DFT results

Within r²SCAN, PuTh2Ca3N6 in #12 is found to have a me* (8° from a*) of 5.7 m₀, an electron effective mass along the b axis of 9.4 m₀ and an electron effective mass in a direction tilted 8 degrees from the c axis of 16 m₀.
Within r²SCAN, Pt3FeY2Ge4 in #115 is found to have a formation energy from the elements of -0.82 eV/atom.
PbHgS2 in #115 was studied in N12-SX (remark: doubtful: the cell and its end members may not have kept one structure), where its mixing energy relative to HgS and PbS in the F-43m structure equals 31.79 meV per atom.
Within r²SCAN, PdCoFe2 in #65 (+1% biaxial strain in the (001) plane) is found to have a density of states N(E) averaged over approximately EF ± 0.2 eV of 0.530 states/eV per atom, a spin polarization around the Fermi energy of -52.37 % and a largest local spin magnetic moment μ_spin of 3.067 Bohr magnetons.
SnCuPTe in #160 was studied in r²SCAN, where its formation energy from the elements equals -0.12 eV/atom.
Zn3AuPtIrZr3 in #174 was studied in r²SCAN, where its reflectivity at 450 nm equals 56 %, its reflectivity at 550 nm equals 57 %, its reflectivity at 633 nm equals 55 % and its reflectivity at 650 nm equals 54 %.
A (100)-oriented surface of NaAu(CN3S2)2·3H2O in #2 (outermost layer HO (out of NSHO2), subsurface 2 H (out of N2H2), 2 N (out of N2H2), NSO (out of NSHO2) and N, from the bulk band edges) was studied in HSE, where its surface ionization potential equals 6.07 eV.
Within r2SCAN+rVV10 with HSE06 band edges, a film of Cd(0001) on corundum-type Al2O3(01−12) is found to have a barrier height ΦBn of 3.55 eV.
Within r²SCAN, GaNiZr4 in #97 is found to have a modulus of the gallium nuclear quadrupole coupling e²Qq/h of 23.7 MHz and a highest ν_NQR(Ga) of 11.9 MHz.
Within HSE06 with spin–orbit coupling, PtSe4 in #14 is found to have a ni at 300 K of 8.3e+19 cm^-3, a ni at 600 K of 1.3e+20 cm^-3 and a ni at 900 K of 2e+20 cm^-3.
Within AK13, Mg3CdTe4 in P-43m (at 4 GPa) is found to have a calculated lowest direct band-gap energy E_dir of 3.245 eV. In experiments on Mg3CdTe4 (alloy, F-43m), the band gap is 2.8 eV (film).
Within r2SCAN+U shifted to the HSE06 gap, CsNiPO4·6H2O in F-43m is found to have an energy at which direct absorption first reaches 10 per micrometre of 7.87 eV, an α at 589 nm (direct transitions only) of 0.00 per μm and an ideal solar cell efficiency for a 0.5 μm thick absorber with direct absorption only of 0.0 %.
Li on Sr's site in Sr5SeS4 in C2/m (site 4i at 0.4 0 0.6) was studied in r2SCAN+rVV10 with HSE06 band edges, where its (0/-) level relative to the valence band maximum equals 0.67 eV and its (0/-) level's depth below the conduction band minimum equals 2.62 eV.
amorphous Si61Ti25Al8Zr6 oxide was studied in r2SCAN+rVV10 (remark: a learned potential made the glass), where its specific heat capacity in the harmonic approximation at 100 K equals 0.253 kJ/(kg K), its specific heat capacity in the harmonic approximation at 150 K equals 0.396 kJ/(kg K), its specific heat capacity in the harmonic approximation at 200 K equals 0.514 kJ/(kg K), its specific heat capacity in the harmonic approximation at 250 K equals 0.610 kJ/(kg K), its specific heat capacity in the harmonic approximation at 300 K equals 0.689 kJ/(kg K) and its specific heat capacity in the harmonic approximation at 400 K equals 0.805 kJ/(kg K).
ordered Sr0.25Ca0.75CO3 in #155 was studied in r²SCAN, where its shortest C–O bond length equals 1.28 angstrom, its shortest Ca–O bond length equals 2.31 angstrom and its shortest Sr–O bond length equals 2.56 angstrom.
Al3Pt2Y2 in #12 was studied in r²SCAN, where its net spin moment with SOC equals 0.60 μB per formula unit.
ZrGaSbO6 in #102 was studied in r²SCAN, where its electronic dielectric constant equals 4.26, its ε_ion equals 13.3, its real part of the refractive index equals 2.07, its double refraction equals 0.118, its below-gap reflectance equals 0.121 and its electronic polarisability equals 12.9 Å³ per formula unit.
ScMoSnN in P63mc was studied in GGA-PBEsol, where its elastic tensor component C33 equals 264.3 GPa, its elastic tensor component C44 equals 90.42 GPa, its Hill-averaged Poisson ratio equals 0.275, its aggregate compressional wave velocity VP equals 5.851 km s⁻¹, its speed of sound (shear waves, polycrystal) equals 3.258 km s⁻¹ and its θD^el equals 436.5 K.
a GaSb0.9375As0.0625/AlSb0.75P0.25 heterostructure grown on GaSb(001) was studied in HSE06 with spin–orbit coupling, where its band offset VBM(GaAs0.0625Sb0.9375) − VBM(AlP0.25Sb0.75) equals 0.520 eV, its calculated Eg(GaAs0.0625Sb0.9375) equals 0.500 eV and its calculated Eg(AlP0.25Sb0.75) equals 1.188 eV.
Within r²SCAN, Ta3ScC4 in #65 is found to have a colour parameter L* of 62, a CIE a* of 3, a b* of -8 and a CIELAB chroma C* of 8.
Holes in YHSe in P-6m2 was studied in r2SCAN with spin–orbit coupling, where its Seebeck coefficient α for a doping density of 1e+18/cm³ at 300 K equals 347 μV/K, its Seebeck coefficient α for a doping density of 1e+19/cm³ at 300 K equals 164 μV/K and its Seebeck coefficient α for a doping density of 1e+20/cm³ at 300 K equals 48 μV/K.
Within GW (G0W0 from HSE06), IrAs2 in P21/c (on the lattice of CoAs2) is found to have a calculated Eg of 1.61 eV. Experimentally, unstrained IrAs2 (P21/c) has an optical gap of 1.0 eV (298 K, approximate).
TlCsGeCl5Br in #44 was studied in PET-MAD-S 1.6 (machine-learned potential), where its min. optical phonon freq. at Γ (imag. as negative) equals 22.33 cm^-1.
Within r2SCAN+rVV10, PbS(110)/CaPtO3(110) is found to have a W_sep of 1.69 J m-2, a minimum interfacial distance of 1.66 angstrom and an interfacial dipole of -1.55 eV.
Within r²SCAN, PdIrYGe2 in #119 is found to have a (ρλ)_max (worst transport axis) of 21.0 ×10⁻¹⁶ Ω m².
the SrTa4O11(10-12)/hexagonal MoS2(0001) interface was studied in r2SCAN+rVV10 with HSE06 band edges, where its band offset VBM(SrTa4O11) − VBM(MoS2) equals -1.35 eV and its band offset CBM(SrTa4O11) − CBM(MoS2) equals 2.11 eV.
Within r²SCAN, Rh2K2GeO6 in #12 is found to have an average Bader volume of K of 17.6 Å3, an average Bader volume of Rh of 12.4 Å3, an average Bader volume of Ge of 6.8 Å3 and an average Bader volume of O of 12.6 Å3.
Within HSE, melt-quenched amorphous GaAsTe (atomic ratio Ga:As:Te = 8:37:55) (remark: a learned potential made the glass) is found to have a calculated electronic gap not counting tail states of 1.392 eV.
CuAu2PS4 in P1 was studied in r²SCAN, where its shear modulus equals 18.7 GPa, its Young's modulus of elasticity equals 46.6 GPa, its Poisson ratio equals 0.25, its density equals 6.26 g/cm^3, its bulk modulus of elasticity equals 29.2 GPa and its elastic anisotropy (universal index) equals 1.1.
PdAu3In3Sn3 in P3m1 was studied in r²SCAN, where its Fermi-level density of states equals 0.34 per eV per atom.
Within r2SCAN with HSE06 band edges, substitutional Si on the Ga site in Ga2MgBa2P4 in #12 is found to have a (+/0) level relative to the valence band maximum of 0.90 eV and a (+/0) level's depth below the conduction band minimum of 0.01 eV.
Within r2SCAN with HSE06 band edges, antisite Ti on the Mg sublattice in LiNbO3-type magnesium titanate is found to have an unpaired electron number in the q = +2 state of 0.00, an unpaired electron number in the q = +1 state of 1, an unpaired electron number in the q = 0 state of 2 and an unpaired electron number in the q = -1 state of 3.